Benchmark for Eu3In2P4 (Pnnm)

### Band gap
| source | value | notes |
|---|---|---|
| HSE06 | 0.26 eV | calculated |
| PBE | 0.00 eV | calculated |
| vdW-DF-cx | 0.00 eV | calculated |
| PBEsol | 0.00 eV | calculated |
| r2SCAN | 0.00 eV | calculated |
| HISS, on the r2SCAN+rVV10 structure | 0.59 eV | calculated |
| mBJ, on the r2SCAN+rVV10 structure | 0.00 eV | calculated |
| AM05 | 0.00 eV | calculated |
| optB86b-vdW | 0.00 eV | calculated |
| PBE0 | 1.13 eV | calculated |
| TASK, on the r2SCAN+rVV10 structure | 0.00 eV | calculated |
| LDA | 0.00 eV | calculated |
| rVV10 | 0.00 eV | calculated |
| r2SCAN+D4 | 0.00 eV | calculated |
| expt. | 0.5 eV | approximate, from Eg/2kT fit over 130-300 K, resistivity vs temperature |
| expt. | 0.45 eV | orthorhombic, 298 K |

### Density
| source | value | notes |
|---|---|---|
| r2SCAN+rVV10 | 6.03 g/cm³ | calculated |
| expt. | 5.836 g/cm³ | orthorhombic, 90 K, calculated from X-ray cell |

### Volume
| source | value | notes |
|---|---|---|
| HSEsol | 25.08 Å³/atom | calculated |
| PBEsol | 23.57 Å³/atom | calculated |
| RPBE | 26.42 Å³/atom | calculated |
| BLYP | 27.4 Å³/atom | calculated |
| r2SCAN | 25.15 Å³/atom | calculated |
| rVV10 | 25.33 Å³/atom | calculated |
| B3LYP | 27.57 Å³/atom | calculated |
| AM05 | 23.74 Å³/atom | calculated |
| PBE | 25.1 Å³/atom | calculated |
| optB86b-vdW | 24.39 Å³/atom | calculated |
| rev-vdW-DF2 | 24.47 Å³/atom | calculated |
| HSE06 | 26.13 Å³/atom | calculated |
| LDA | 22.88 Å³/atom | calculated |
| PBE0 | 26.1 Å³/atom | calculated |
| expt. | 25.59 Å³/atom | 90 K, diffraction |